Crystal & Space group & lab value & Functional & Remark & Result \\
\hline
RbSe$_5$U$_2$ & Immm, orthorhombic & - & r2SCAN+rVV10 & - & nearest neighbours (U–Se) 2.73 Å; nearest neighbours (Rb–Se) 3.54 Å \\
ordered VW$_{0.5}$Mo$_{1.5}$ & Cmmm, orthorhombic & - & DFT-r2SCAN & - & plasma frequency 6.30 eV; rms Fermi velocity 6.97 ×10⁵ m/s; resistivity times mean free path 9.45 ×10⁻¹⁶ Ω m²; lowest plasma frequency 6.09 eV; highest plasma frequency 6.68 eV; resistivity times mean free path along best axis 8.60 ×10⁻¹⁶ Ω m² \\
Hf$_4$S$_6$Se$_4$V & P3m1, trigonal & - & rVV10 & - & density of states within about 0.4 eV of the Fermi level 0.235 states/eV per atom; spin polarisation near the Fermi level 66.84 %; largest spin moment on one atom 1.236 μB \\
wolframite-type InO$_4$V & P2/c, monoclinic & InO4V (Cmcm): highest zone-centre phonon = 918 cm⁻¹ (Raman) & DFT-r2SCAN & without LO-TO splitting & highest zone-center phonon 827 cm⁻¹ \\
Sr2Cu(SeO3)3 & P-1 & - & DFT-r2SCAN & - & energy above hull 3 meV/atom; cohesive energy 4.35 eV/atom; density 4.59 g/cm³ \\
Ag$_4$In$_2$Zn & C2/m, monoclinic & - & DFT-r2SCAN & - & resistivity times mean free path along worst axis 18.1 ×10⁻¹⁶ Ω m² \\
Al$_4$Co & Cmmm, orthorhombic & - & DFT-r2SCAN & - & bulk modulus 118 GPa \\
OsSi$_2$ & C2/m, monoclinic & - & DFT-r2SCAN & - & states at Fermi level with spin-orbit coupling 0.08 per eV per atom; cohesive energy with spin-orbit coupling 6.08 eV/atom \\
Ca$_3$NTe & Pm-3m, cubic & - & DFT-r2SCAN & - & volume 22.8 Å³ per atom \\
PW & P-6m2, hexagonal & PW (MnP type, Pnma): density = 12.06 g/cm³ (direct density measurement) & DFT-r2SCAN & - & lattice constant a 3.233 Å; lattice constant c 3.197 Å; density 12.33 g/cm³; mean distance to the nearest neighbour 2.457 Å; mean distance from P to its 6 nearest neighbours 2.457 Å \\
Ir$_8$La$_3$Sr & R3m, rhombohedral & - & DFT-r2SCAN & - & nearest neighbours (Ir–Ir) 2.71 Å; nearest neighbours (La–Ir) 3.17 Å; nearest neighbours (Sr–Ir) 3.19 Å \\
perovskite GdMnO$_3$ & - & - & r2SCAN+rVV10 & - & formation energy -3.04 eV per atom \\